crystal & symmetry & system & theory & remark & result & expt. \\
\hline
TaW$_2$Mo & Immm & under 16 GPa pressure & PBEsol+DMFT & - & Sommerfeld coefficient γ 3.504 mJ/(mol K²) & - \\
Sc$_6$As$_2$P$_3$Te & C2/m & - & DFT-r2SCAN & - & energy above the convex hull 25 meV/atom; cohesion energy 5.14 eV per atom; density of states at the Fermi level 0.19 per eV per atom; γ$_{band}$ 5.4 mJ/(mol K²); density 4.35 g cm⁻³; heat of formation with spin-orbit effects included -1.615 eV per atom & - \\
Pt$_4$Ni$_5$ & I4/mmm & (001)-plane biaxial strain: +0.8% & PBEsol+DMFT & - & Sommerfeld coefficient γ 77.985 mJ/(mol K²) & - \\
Y$_5$Ge$_3$ & P6$_3$/mcm & - & r²SCAN, harmonic & - & ratio of upper to lower edge energy of the lowest-energy phonon gap with the r2SCAN meta-GGA (taken as 1 if gapless) 1; phonon zero-point energy computed with the r2SCAN functional 25.2 meV/atom; vibrational contribution to the entropy at 298 K using the r²SCAN functional 300.0 J/(mol K) & - \\
MoB & I41/amd & - & PBEsol+DMFT & - & Sommerfeld coefficient γ 1.630 mJ/(mol K²) & MoB (phase not stated): Sommerfeld coefficient = 2.32 mJ/(mol K²) \\
ScZrSnC & P$\bar{3}$m1 & - & DFT-r2SCAN & - & energy above the convex hull 23 meV/atom; cohesion energy 5.98 eV per atom; density of states at the Fermi level 0.48 per eV per atom; γ$_{band}$ 4.56 mJ/(mol K²); density 6.10 g cm⁻³; heat of formation with spin-orbit effects included -0.835 eV per atom & - \\
Li$_8$N$_2$Se & I4$_1$md & - & DFT-r2SCAN & - & vibrational entropy S$_{vib}$ at T = 50 K 11 J/(mol K); vibrational entropy S$_{vib}$ at T = 100 K 43 J/(mol K); vibrational entropy S$_{vib}$ at T = 200 K 123 J/(mol K); vibrational entropy S$_{vib}$ at T = 298 K 196 J/(mol K); vibrational entropy S$_{vib}$ at T = 600 K 360 J/(mol K); vibrational entropy S$_{vib}$ at T = 1000 K 494 J/(mol K) & - \\
NiPt$_2$Cu$_4$ & R3m & - & PBEsol+DMFT & - & Sommerfeld coefficient γ 24.115 mJ/(mol K²) & - \\
Zn$_2$Ni$_3$As & R$\bar{3}$m & - & PBEsol+DMFT & - & Sommerfeld coefficient γ 11.496 mJ/(mol K²) & - \\
InGaS$_2$ & Pmn2$_1$ & - & DFT-PBEsol & - & lowest zone-center optical phonon frequency (negative if imaginary) 52.02 1/cm; average electronic part of the relative permittivity 10.10; average linear thermal expansion coefficient at 300 K 5.643 ppm/K; overall Grueneisen parameter (T = 300 K) 0.260; constant-pressure heat capacity at 300 K 91.88 J/(mol K); entropy at 298.15 K 129.88 J/(mol K) & - \\
YCoP$_2$ & I$\bar{4}$m2 & - & PBEsol+DMFT & - & Sommerfeld coefficient γ 8.672 mJ/(mol K²) & - \\
SrCo$_2$Al$_9$ & P6/mmm & - & DFT-r2SCAN & - & energy above the convex hull 0.0 meV/atom; cohesion energy 4.03 eV per atom; density of states at the Fermi level 0.13 per eV per atom; γ$_{band}$ 3.6 mJ/(mol K²); density 3.58 g cm⁻³ & Sommerfeld coefficient = 4.99 mJ/(mol K²) (at low temperatures, from the heat capacity, on single crystals), density = 3.49 g/cm³ (single crystal, measured density) \\
Rh4InAl3 & P4/mmm & - & PBEsol+DMFT & - & Sommerfeld coefficient γ 8.208 mJ/(mol K²) & - \\
Ca$_5$Au$_2$Zn & I4/mcm & - & DFT-r2SCAN & - & energy above the convex hull 6 meV/atom; cohesion energy 2.89 eV per atom; density of states at the Fermi level 0.66 per eV per atom; γ$_{band}$ 12.48 mJ/(mol K²); density 4.80 g cm⁻³; heat of formation with spin-orbit effects included -0.554 eV per atom & - \\
NiCoSe$_6$ & P$\bar{1}$ & - & DFT-r2SCAN & - & energy above the convex hull 104 meV/atom; cohesion energy 3.21 eV per atom; density of states at the Fermi level 0.11 per eV per atom; γ$_{band}$ 2.08 mJ/(mol K²); density 6.20 g cm⁻³ & - \\
cubic langbeinite Rb$_2$Cd$_2$(SO$_4$)$_3$ & - & - & DFT-r2SCAN & - & vibrational entropy S$_{vib}$ at T = 50 K 80 J/(mol K); vibrational entropy S$_{vib}$ at T = 100 K 192 J/(mol K); vibrational entropy S$_{vib}$ at T = 200 K 355 J/(mol K); vibrational entropy S$_{vib}$ at T = 298 K 477 J/(mol K); vibrational entropy S$_{vib}$ at T = 600 K 737 J/(mol K); vibrational entropy S$_{vib}$ at T = 1000 K 960 J/(mol K) & - \\
BaIn$_2$ & Imma & - & DFT-r2SCAN & - & constant-volume heat capacity at 50 K 45.3 J/(mol K); constant-volume heat capacity at 100 K 64.8 J/(mol K); constant-volume heat capacity at 200 K 72.0 J/(mol K); constant-volume heat capacity at 298 K 73.5 J/(mol K); constant-volume heat capacity at 600 K 74.4 J/(mol K); constant-volume heat capacity at 1000 K 74.7 J/(mol K) & - \\
ScPdZnGa & F$\bar{4}$3m & - & DFT-r2SCAN & - & energy above the convex hull 93 meV/atom; cohesion energy 3.73 eV per atom; density of states at the Fermi level 0.36 per eV per atom; γ$_{band}$ 3.44 mJ/(mol K²); density 7.48 g cm⁻³ & - \\
Rb2MnH5 & P4/mmm & - & DFT-r2SCAN & - & vibrational entropy S$_{vib}$ at T = 50 K 31.2 J/(mol K); vibrational entropy S$_{vib}$ at T = 100 K 70.4 J/(mol K); vibrational entropy S$_{vib}$ at T = 200 K 124.0 J/(mol K); vibrational entropy S$_{vib}$ at T = 298 K 165.6 J/(mol K); vibrational entropy S$_{vib}$ at T = 600 K 264.0 J/(mol K); vibrational entropy S$_{vib}$ at T = 1000 K 352.8 J/(mol K) & - \\
GdZnPO & R$\bar{3}$m & - & DFT-r2SCAN & - & vibrational entropy S$_{vib}$ at T = 50 K 9.6 J/(mol K); vibrational entropy S$_{vib}$ at T = 100 K 33.2 J/(mol K); vibrational entropy S$_{vib}$ at T = 200 K 77.6 J/(mol K); vibrational entropy S$_{vib}$ at T = 298 K 110.8 J/(mol K); vibrational entropy S$_{vib}$ at T = 600 K 175.6 J/(mol K); vibrational entropy S$_{vib}$ at T = 1000 K 225.6 J/(mol K) & - \\
V2TaCrNb2C6 & C2 & - & PBEsol+DMFT & not the ground state & Sommerfeld coefficient γ 24.79 mJ/(mol K²) & - \\
PdAgO$_2$ & R$\bar{3}$m & - & PBEsol+DMFT & - & Sommerfeld coefficient γ 19.288 mJ/(mol K²) & - \\
Mg$_8$Zn & I4/mmm & - & DFT-r2SCAN & - & energy above the convex hull 42 meV/atom; cohesion energy 1.67 eV per atom; density of states at the Fermi level 0.40 per eV per atom; γ$_{band}$ 8.55 mJ/(mol K²); density 2.24 g cm⁻³ & - \\
La$_8$O$_8$Te$_3$Se & P4/mmm & - & DFT-r2SCAN & - & constant-volume heat capacity at 50 K 148 J/(mol K); constant-volume heat capacity at 100 K 272 J/(mol K); constant-volume heat capacity at 200 K 394 J/(mol K); constant-volume heat capacity at 298 K 444 J/(mol K); constant-volume heat capacity at 600 K 484 J/(mol K); constant-volume heat capacity at 1000 K 494 J/(mol K) & - \\
SrInGe & P6$_3$/mmc & - & DFT-r2SCAN & - & energy above the convex hull 15 meV/atom; cohesion energy 3.27 eV per atom; density of states at the Fermi level 0.26 per eV per atom; γ$_{band}$ 1.83 mJ/(mol K²); density 5.40 g cm⁻³ & - \\
Nb$_3$Mo & C2/m & - & PBEsol+DMFT & - & Sommerfeld coefficient γ 10.416 mJ/(mol K²) & Nb0.75Mo0.25 (alloy, bcc, Im-3m): Sommerfeld coefficient = 4.52 mJ/(mol K²) \\
Au$_5$Zn$_4$Ge & P4/mmm & - & DFT-r2SCAN & - & energy above the convex hull 82 meV/atom; cohesion energy 2.80 eV per atom; density of states at the Fermi level 0.23 per eV per atom; γ$_{band}$ 5.5 mJ/(mol K²); density 13.56 g cm⁻³; heat of formation with spin-orbit effects included -0.115 eV per atom & - \\
Ge(PO$_4$)F & Pnma & - & DFT-r2SCAN & - & constant-volume heat capacity at 50 K 11.2 J/(mol K); constant-volume heat capacity at 100 K 39.2 J/(mol K); constant-volume heat capacity at 200 K 85.4 J/(mol K); constant-volume heat capacity at 298 K 113.4 J/(mol K); constant-volume heat capacity at 600 K 150.5 J/(mol K); constant-volume heat capacity at 1000 K 164.5 J/(mol K) & - \\
Nb$_7$Au & P4/mmm & - & PBEsol+DMFT & - & Sommerfeld coefficient γ 18.008 mJ/(mol K²) & - \\
BiMnCr$_2$O$_8$ & Cmmm & - & r²SCAN+U & - & energy above the convex hull 100 meV/atom; density of states at the Fermi level 0.18 per eV per atom; γ$_{band}$ 5.0 mJ/(mol K²); density 6.52 g cm⁻³; heat of formation with spin-orbit effects included -1.688 eV per atom & - \\
TaNi$_2$Ga & Fm$\bar{3}$m & - & PBEsol+DMFT & - & Sommerfeld coefficient γ 5.152 mJ/(mol K²) & - \\
TiMo$_4$ & R$\bar{3}$m & - & PBEsol+DMFT & - & Sommerfeld coefficient γ 6.565 mJ/(mol K²) & - \\